First-principles data

Formula  Symmetry  Case  Method  Calculated band gap [eV]  experiment
TeSe3O9  #9  -  hybrid DFT (HSE06)  3.66  -
FeNiCu2  I-4m2  on the lattice of FePtCu2  DFT (PBEsol)  0.00  -
Cs3PCl7  #127  -  hybrid DFT (HSE06)  1.02  -
PbB2HfO6  R-3  -  DD-RSH-CAM  6.94  -
V5Pt  P-1  -  HSE12  0.00  -
Sc2Si2S7  #14  -  hybrid DFT (HSE06)  2.21  -
Cd3As2  I41/acd  -  revTPSS  0.00  optical gap 0.2 eV (5 K, infrared reflectivity)
barium aluminum niobate  #225  +2% (111) biaxial strain  DD-r2SCANH  5.08  -